Sr2RuCdO6 (C2/m) by DFT-r2SCAN => calculated band gap 0.00 eV
Tl3(B12H12)Cl (R-3m, No. 166) by DFT-r2SCAN => closest B–H contact distance 1.19 Å, closest Tl–H contact distance 2.88 Å, closest H–Cl contact distance 3.19 Å
C20H23N3O7 (P1, No. 1) by r2SCAN+rVV10 => C 2p orbital occupancy per atom 2.6, centre of gravity of the occupied C 2p states with respect to the top of the valence band -5.27 eV, H 1s orbital occupancy per atom 0.6, centre of gravity of the occupied H 1s states with respect to the top of the valence band -6.32 eV, O 2p orbital occupancy per atom 4.6, centre of gravity of the occupied O 2p states with respect to the top of the valence band -4.26 eV
SrAg2SiS4 (I222, No. 23), silver vacancy defect (VAg) by DFT-HSE06 => (0/-1) charge transition level above the VBM 0.04 eV, (0/-1) charge transition level below the CBM 1.67 eV
Ta2CrB2 (P4/mbm, No. 127) by DFT-r2SCAN => electron-phonon resistivity at 300 K 35.0 uOhm cm
CaAu2Ge2 (I4/mmm), (103) surface, ending in Au over Ge by DFT-r2SCAN => directionally averaged tensile surface stress 1.1 N/m
InAl3SbAs3 (P3m1, No. 156), +1.5% (10-10) biaxial strain by DFT-HSE06 => lowest zone-centre optic mode frequency (negative when imaginary) 42.59 1/cm
La7Sn (Fm-3m, No. 225) by DFT-r2SCAN => interband ε2 at 3 eV 9.1, interband ε2 at 5 eV 6.8
As (C2/m, No. 12) by r2SCAN+D3(BJ) => atomic volume 21.7 Å³ per atom; vs lab value: As (R-3m): volume 21.52 Å³/atom (299 K, diffraction)
RuSb2 (110) [Pnnm] with a RbPrSe2 (10-14) [R-3m] overlayer by r2SCAN+rVV10 => work of separation (WoS) 0.46 J/m2, shortest nearest-neighbour distance across the interface 2.70 Å, interfacial dipole energy -1.14 eV
Ag2F5 (C2/c, No. 15) by DFT-r2SCAN => principal component of the electric field gradient at the silver site -14.7 ×10²¹ V/m², (Vxx − Vyy)/Vzz at the Ag site 0.67
Y2ZnSe4 (Fd-3m, No. 227), hole-type charge carriers by HSE06 with spin–orbit coupling => thermoelectric power at 900 K and a carrier density of 1e+18 cm⁻³ 565 μV/K, thermoelectric power at 900 K and a carrier density of 1e+19 cm⁻³ 445 μV/K, thermoelectric power at 900 K and a carrier density of 1e+20 cm⁻³ 253 μV/K, thermoelectric power at 900 K and a carrier density of 1e+21 cm⁻³ 98 μV/K
EuZn2P2 (P-3m1, No. 164) by optB86b-vdW => calculated band gap 0.00 eV
KTl3Cl4 (Cmmm, No. 65) by r2SCAN+rVV10 => electron effective mass 0.41 m_0
Sr3Ru4Ga4 (I-43m, No. 217) by DFT-r2SCAN => Ru 4d orbital occupancy per atom 7.5, DOS-weighted average of E − EF over occupied Ru 4d states -1.93 eV, Ga 4s orbital occupancy per atom 1.4, DOS-weighted average of E − EF over occupied Ga 4s states -6.29 eV, Ga 4p orbital occupancy per atom 2.3, DOS-weighted average of E − EF over occupied Ga 4p states -2.10 eV
Sc6YBiO12 (R-3) by MACE-MPA-0 (machine-learned potential) => lowest zone-centre optic mode frequency (negative when imaginary) 35.29 1/cm
B19 TiPd (Pmma, No. 51) by DFT-r2SCAN => principal component of the electric field gradient at the titanium site 1.42 ×10²¹ V/m², (Vxx − Vyy)/Vzz at the Ti site 0.87, absolute value of the nuclear quadrupole coupling constant of titanium 8.47 MHz, highest zero-field quadrupole resonance frequency of the Ti nuclei 1.67 MHz
CdMnInCl5 (C2/c) by r2SCAN+U+rVV10 => Néel temperature TN 1.9 K, mean-field ordering temperature 2.9 K, Curie–Weiss temperature -3.8 K, magnon bandwidth 0.38 meV, maximum spin-wave velocity 0.21 km/s, lowest magnon velocity 0.05 km/s
CsOsHBr6 (P-1, No. 2) by r2SCAN+rVV10 => electron effective mass me* at 4° to [10−1] 3.6 m_0, electron effective mass at 5° from the normal to the ac plane 10 m_0, electron effective mass me* at 5° to [101] 18 m_0
La4CoSn (C2/m, No. 12) by DFT-r2SCAN => principal component of the electric field gradient at the cobalt site -11.0 ×10²¹ V/m², (Vxx − Vyy)/Vzz at the Co site 0.25, absolute value of the nuclear quadrupole coupling constant of cobalt 112 MHz, highest zero-field quadrupole resonance frequency of the Co nuclei 23.9 MHz, principal component of the electric field gradient at the tin site 3.94 ×10²¹ V/m², (Vxx − Vyy)/Vzz at the Sn site 0.26
cubic perovskite RbCaH3, +2.4% (001) biaxial strain by DFT-HSE06 => theoretical density 2.212 g/cm3, ⟨dNN⟩ 2.470 Å, shortest Rb–neighbor distance in the first coordination shell 3.227 Å, longest Rb–X distance (X = first-shell neighbor) 3.280 Å, lattice strain perpendicular to the (001) planes -0.988 %
brenkite (Ca2(CO3)F2) by r2SCAN+rVV10 => DFT (r2SCAN+rVV10) work of adhesion to the silver (111) surface 0.52 J/m2
GaCrTi3Se8 (R3m) by r2SCAN shifted to the HSE06 gap => static index of refraction (electronic only) 3.25, electronic part of the relative permittivity (εel) 10.5, refractive index at 589 nm 3.55, optical birefringence (λ → ∞) 0.111, refractive-index anisotropy at 589 nm 0.328, E_onset (direct absorption, α = 1/μm) 1.28 eV
Mg2HgZnSe4 (I-42m, No. 121), mercury vacancy defect (VHg) by r2SCAN+rVV10 with HSE06 band edges => unpaired electron count at charge +2 0.00, unpaired electron count at charge -1 1, unpaired electron count at charge -2 0.00